Computed values

| Crystal | Symmetry | Case | Functional | Result | lab value |
|---|---|---|---|---|---|
| Er4NiGa12 | Im-3m | - | r2SCAN meta-GGA | shear modulus G 60.0 GPa; Young's modulus (Y) 147 GPa; Poisson's ratio 0.23; D_calc 8.60 g/cm3; bulk modulus 89.1 GPa; AU 0.01 | - |
| BaCaIrGa | R3m, No. 160 | - | r2SCAN+rVV10 | calculated monolayer band gap 0.00 eV | - |
| rocksalt gallium telluride | - | P = 2 GPa | WC | calculated band gap 0.00 eV | GaTe (C2/m) at ambient pressure: band gap = 1.65 eV (micro-photoluminescence) |
| TaMnSi | P-62m, No. 189 | - | r2SCAN meta-GGA | absolute value of the nuclear quadrupole coupling constant of manganese 7.73 MHz; highest Mn NQR frequency 2.32 MHz | - |